DFT results

1. Na3Cr2PaS6 in C2/m, No. 12: DFT (r2SCAN) atomic volume 20.1 Å^3/atom
2. Bi2Te3-type indium(III) telluride in R-3m, No. 166, uniaxial [11-20] strain of +1.5%: r2SCAN+D3(BJ) atomic volume 31.0 Å^3/atom; vs observed: unstrained In2Te3 (F-43m): volume = 35.18 Å³/atom (diffraction)
3. Ni2AgAl3 in P3m1, No. 156: DFT (r2SCAN) atomic volume 13.8 Å^3/atom
4. Pd2Ga3Ge in P-4m2, No. 115: DFT (r2SCAN) atomic volume 17.6 Å^3/atom
5. Ti8W2Ir in C2/m, No. 12, non-spin-polarized: DFT (r2SCAN) atomic volume 16.2 Å^3/atom
6. Yb2LuBiO6 in P21/c: DFT (r2SCAN) atomic volume 14.2 Å^3/atom
7. xenon in Fm-3m, No. 225: PET-OMat-S+D3(BJ) (machine-learned potential) atomic volume 62.8 Å^3/atom
8. Sr3NiTc2O9 in P-3m1, No. 164: r2SCAN+U atomic volume 12.2 Å^3/atom
9. CaY in P-3m1, No. 164: DFT (r2SCAN) atomic volume 37.3 Å^3/atom
10. SnSO4 in Pnma: r2SCAN+rVV10 atomic volume 13.8 Å^3/atom; vs observed: volume = 13.87 Å³/atom (diffraction)
11. Li3TiCo8Si4 in Pm-3m, No. 221: DFT-PBEsol atomic volume 10.2 Å^3/atom
12. dimanganese arsenide in Pm, No. 6: DFT (r2SCAN) atomic volume 15.3 Å^3/atom; vs observed: Mn2As (P4/nmm): volume = 14.86 Å³/atom (diffraction)
13. Cd2SeS in P-4m2, 1 + 1 superlattice: DFT (r2SCAN) atomic volume 27.1 Å^3/atom
14. Gd2Pd3PtSn2 in P3m1, No. 156: DFT (r2SCAN) atomic volume 20.5 Å^3/atom
15. BiAl2Sn3P2S12Br in P1, No. 1: r2SCAN+rVV10 atomic volume 26.8 Å^3/atom
16. Ca2RuH6 in Fm-3m, No. 225: DFT (LDA) atomic volume 9.7 Å^3/atom
17. CsScS2 in P63/mmc, No. 194, 3 GPa: DFT-PBEsol atomic volume 23.5 Å^3/atom
18. C10H18Al2N2O12 in C2: r2SCAN+rVV10 atomic volume 8.2 Å^3/atom; vs observed: volume = 8.45 Å³/atom (210 K, diffraction)
19. PdxRh1−xSi (x = 0.5) in Pnma, No. 62, randomly mixed alloy: DFT (r2SCAN) atomic volume 14.2 Å^3/atom
20. Li2MgGa in P4/nmm: DFT (r2SCAN) atomic volume 16.9 Å^3/atom
21. juangodoyite Na2Cu(CO3)2 in P21/c, No. 14: r2SCAN+U atomic volume 11.5 Å^3/atom; vs observed: volume = 11.61 Å³/atom (diffraction)
22. Sr5Zn6 in Cmmm, No. 65: DFT (r2SCAN) atomic volume 29.7 Å^3/atom
23. ZrSiS4 in I41/amd: DFT (r2SCAN) atomic volume 21.2 Å^3/atom
24. LaAg2AlPb in P4/mmm, 2 + 2 superlattice: DFT-PBEsol atomic volume 23.2 Å^3/atom